First-principles data

crystal, symmetry, system, functional, remark, result, lab value
tetragonal La₂PdPt₄Si₃, P4̄m2, -, r2SCAN, -, absorptive part ε2 of the interband dielectric function averaged from 800 to 2500 nm 29, -
tetragonal Ba₅OSe₄, I4, -, r2SCAN+rVV10, -, u_rms of Ba along c at 298 K 0.111 Å; √⟨u_⊥c²⟩ of Ba at 298 K 0.129 Å; u_rms of O along c at 298 K 0.129 Å; √⟨u_⊥c²⟩ of O at 298 K 0.218 Å; u_rms of Se along c at 298 K 0.113 Å; √⟨u_⊥c²⟩ of Se at 298 K 0.109 Å, -
triclinic Ni₃(P₂O₇)₂, P1, -, r2SCAN+U, -, ΔHf -1.93 eV atom⁻¹, -
orthorhombic Ag₂InSnS₄, Pmn2₁, -, r2SCAN+rVV10, "metallic, and in good metals electrons carry most of the heat", Pugh ratio (K/G) 4.37; P-wave velocity VP 3.72 km s⁻¹; transverse sound velocity 1.56 km s⁻¹; vm 1.76 km s⁻¹; TD 180 K; lower limit of lattice thermal conductivity 0.45 W/m-K, -
TlSe-type TlS, -, electron transport, HSE06 + SOC, -, maximum S²σ/τ at 300 K for abs(S) ≥ 100 μV/K 9.7 ×10¹⁰ W/(m K² s); maximum S²σ/τ at 600 K for abs(S) ≥ 100 μV/K 39 ×10¹⁰ W/(m K² s), -
Ba2TaAs3, Cmcm, "(100) surface, 19.2 Å film", SG4, -, work function 2.05 eV, -
orthorhombic KMnO₄, Pnma, -, r2SCAN, -, Mn quadrupolar coupling magnitude 2.68 MHz; highest Mn NQR frequency 0.803 MHz, "quadrupole coupling = 1.95 MHz (for Mn, for ⁵⁵Mn, at 153 K, by nuclear magnetic resonance, on a powder)"
orthorhombic Nb₂Ru₃Zn, Cmmm, -, r2SCAN, -, unscreened Drude plasma energy 3.28 eV; smallest eigenvalue of the unscreened plasma frequency tensor 2.68 eV; lowest plasmon frequency 14.03 eV; fraction of incident sunlight absorbed by an opaque specimen 42 %; daylight transmittance of a 10 nm film 10 %; width of the hyperbolic region 0.00 eV, -
tetragonal Ti₂In₅, P4/mbm, -, r2SCAN, -, √⟨u²⟩ per Cartesian component for Ti at 298 K 0.079 Å; √⟨u²⟩ per Cartesian component for In at 298 K 0.090 Å, -
GaCrTeO6, P42nm, -, r2SCAN+U, -, average on-site force constant of Ga 266 N/m; average on-site force constant of Cr 380 N/m; average on-site force constant of Te 714 N/m; average on-site force constant of O 265 N/m, -
orthorhombic GeSc₂S₄, Cccm, -, PBEsol, doubtful: it relaxed to a cell whose proportions differ from the given one's by over 8%, harmonic average of the effective mass of holes over crystal directions 0.382 mₑ; energy relative to the I4̄m2 ordering 11.33 meV/atom, -
orthorhombic La₃Cu₂Si₃, Cmcm, -, r2SCAN, -, electronic DOS at the Fermi energy 0.78 per eV per atom, -